DFT results

r²SCAN+U predicts that the (100) surface of MnSiO3 (P21/c) (ending in half a plane of Mn over 2 O, O and Si, from the bulk band edges) has a surface electron affinity χ of 0.88 eV.
r²SCAN+U gives VHfSi₂O₇ (C2, #5) a V_zz(Hf) of 19.0 ×10²¹ V/m², a quadrupole asymmetry parameter for hafnium of 0.90, an unsigned quadrupole coupling constant (QCC) of Hf of 1549 MHz, a maximum hafnium nuclear quadrupole resonance (NQR) frequency of 303 MHz, a V_zz(V) of 2.65 ×10²¹ V/m² and a quadrupole asymmetry parameter for vanadium of 0.11.
PET-OMat-S (machine-learned potential) predicts that TaTiMoRh (P4mm) has a formation energy from the elements of -0.44 eV/atom.
r2SCAN gives Ca5Ga2N4 (Cmce) a number of electrons outside the atoms per formula unit of 0.26.
r²SCAN + spin-orbit coupling gives alpha-Mg3Bi2 (P-3m1) (remark: The undoped crystal's own electrons and holes change the coefficient by 10 μV/K or more up to 10²⁰ per cm³ at 300 K, up to 10²⁰ at 600 K and up to 10²⁰ at 900 K, and the second set's often at heavier doping and lower temperature too. Those values, of which some even have their sign reversed, hang on the overlap, and on giving electrons and holes the same relaxation time. r2SCAN can close a real gap. HSE06 gives these bands no gap) a σ/τ (undoped, 300 K) of 14 ×10¹⁸ per Ω m s, a σ/τ (undoped, 600 K) of 17 ×10¹⁸ per Ω m s and a σ/τ (undoped, 900 K) of 22 ×10¹⁸ per Ω m s.
LDA predicts that rutile TiO₂ has a lowest optical phonon frequency at Γ (imaginary shown as negative) of 94.95 cm-1.
r2SCAN predicts that CaCo4Sn6 (I-42m) has a mean Ca Bader volume of 13.6 Å³, a mean Co Bader volume of 14.4 Å³ and a mean Sn Bader volume of 22.7 Å³.
r²SCAN+U predicts that CuSmO₃ (Pnma, #62) has a volume of 11.9 Å^3/atom.
r²SCAN + spin-orbit coupling gives SnAuSm (P6₃mc, #186) (remark: The undoped crystal's own electrons and holes change the coefficient by 10 μV/K or more up to 10²⁰ per cm³ at 300 K, up to 10²⁰ at 600 K and up to 10²⁰ at 900 K, and the second set's often at heavier doping and lower temperature too. Those values, of which some even have their sign reversed, hang on the overlap, and on giving electrons and holes the same relaxation time. r2SCAN can close a real gap. In the DFT code and without spin-orbit coupling, HSE06 gives these bands no gap) a σ/τ (undoped, 300 K) of 41 ×10¹⁸ per Ω m s, a σ/τ (undoped, 600 K) of 44 ×10¹⁸ per Ω m s and a σ/τ (undoped, 900 K) of 49 ×10¹⁸ per Ω m s.
PBEsol predicts that GaPd₆Mg (P4/mmm, #123) has a volume of 14.6 Å^3/atom.
r2SCAN predicts that Mg3CdTeS3 (R3m) (+1% uniaxial strain along [11-20]) has a volume of 25.8 Å^3/atom.
r²SCAN with HSE06 band edges gives V(O) in In₄Sc₂O₉ (P3̄c1, #165) (on the 12g position, fractional coordinates 0.04, 0.36, 0.92) (remark: further charges may be stable) a ZPL (h⁺ capture at q = +1) of 2.64 eV, a relaxation energy for hole capture in charge state +1 of 0.98 eV, an average phonon energy for hole capture in charge state +1 of 47 meV, a lower bound on the Huang–Rhys factor S for hole capture in charge state +1 of 20.8, a classical NMP hole-capture barrier (initial charge state +1) of 0.70 eV and a free-to-bound emission peak (radiative hole capture, initial q = +1) of 1.66 eV.
r2SCAN gives W₃Ta₄Ti₄ (C2/m, #12) (remark: metallic, and in good metals electrons carry most of the heat) a Pugh ratio (K/G) of 2.65, a longitudinal sound velocity of 4.63 km s⁻¹, a v_t of 2.32 km s⁻¹, a mean sound velocity v_m of 2.61 km s⁻¹, a Θ_D of 302 K and a theoretical minimum κ_L of 0.78 W/mK.
r2SCAN predicts that CrNa₆P₄ (P6₃mc, #186) has a nearest-neighbour Cr–P distance of 2.19 Å and a nearest-neighbour Na–P distance of 2.87 Å.
PBEsol predicts that GaCuCoRu (P4mm, #99) has a volume of 12.1 Å^3/atom.
PBEsol gives ZnNa₂Ge₂S₆ (Cc, #9) a volume of 22.9 Å^3/atom. Experimentally, it has a volume of 22.68 Å³/atom (293 K, diffraction).
r2SCAN gives Ga₂PtRu (P4/mmm, #123) a V_zz(Ru) of 3.14 ×10²¹ V/m², a quadrupole asymmetry parameter for ruthenium of 0.00, an unsigned quadrupole coupling constant (QCC) of Ru of 35.0 MHz, a maximum ruthenium nuclear quadrupole resonance (NQR) frequency of 10.5 MHz, a V_zz(Ga) of 3.23 ×10²¹ V/m² and a quadrupole asymmetry parameter for gallium of 0.24.
r2SCAN predicts that BiErSe₃ (P2₁/m, #11) has a per-axis u_rms of Se at T = 0 K of 4.5 pm, a per-axis u_rms of Se at T = 300 K of 11.3 pm, a per-axis u_rms of Er at T = 0 K of 3.7 pm, a per-axis u_rms of Er at T = 300 K of 10.6 pm, a per-axis u_rms of Bi at T = 0 K of 3.8 pm and a per-axis u_rms of Bi at T = 300 K of 12.5 pm.
r2SCAN predicts that W₄Nb (C2/m, #12) has a magnetization M of 0.00 μB per atom.
r²SCAN+rVV10 gives SnK₂As₂Se₆ (P3̄, #147) a m_h (∥ ab) of 1.0 m0 and a hole effective mass along the c axis of 8.6 m0.
r2SCAN predicts that UTl₂Na₃S₆ (C2/m, #12) has a modulus of the U atomic spin moment with SO coupling of 0.44 μB and a net spin magnetic moment including spin–orbit interaction of 0.75 μB per formula unit.
DSH predicts that CO₂ (R3̄c, #167) (pressure: 2 GPa) has a computed minimum direct band gap of 12.08 eV.
r2SCAN gives Sc2Cu4Ga3 (Cmce) an average Bader charge of Sc of 1.56 e, an average Bader charge of Cu of -0.60 e and an average Bader charge of Ga of -0.24 e.
HSE06 gives a (111̄)-oriented surface of CoPO₃F·3H₂O (P1̄, #2) (top layer 2 O, then 2 H, from the bulk band edges) a surface electron affinity χ of 2.81 eV.
r2SCAN predicts that ZnAg₇F₁₂ (R3̄, #148) has a Curie–Weiss temperature of 154 K.
r²SCAN+rVV10 predicts that Sn₂Ba₃Sb₂ (C2/m, #12) has a volume of 37.7 Å^3/atom.
r²SCAN+rVV10 gives SrTeO₄ (Pbcn, #60) a volume of 15.2 Å^3/atom. Measurements on it find a volume of 15.40 Å³/atom (295 K, diffraction).
r²SCAN+rVV10 predicts that HfO₂(111) (baddeleyite type) covered by Na(110) (remark: this method failed a lab check: a work of adhesion's change between two substrates) has a work of interfacial separation per unit area of 0.640 J m-2, a work of adhesion (capped at twice the metal surface energy) of 0.526 J m-2 and a wetting angle θ of 0 °.
r2SCAN gives SrTaON2 (C2/m) a conduction-band effective mass of 0.63 m0.
r2SCAN gives ZrK₂Ge₂O₇ (C2/c, #15) (for T = 600 K) a frequency at which the normalised accumulated lattice thermal conductivity for 100 nm crystallites reaches 50% of 65 cm-1 and a frequency at which the normalised accumulated lattice thermal conductivity for 100 nm crystallites reaches 90% of 328 cm-1.
PBEsol predicts that Pb₂BeSSe₂ (P3̄m1, #164) has a lowest optical phonon frequency at Γ (imaginary shown as negative) of -88.21 cm-1.
r2SCAN predicts that IrK₂Rb₂O₄ (C2/m, #12) has a conduction-band effective mass of 15.00 m0.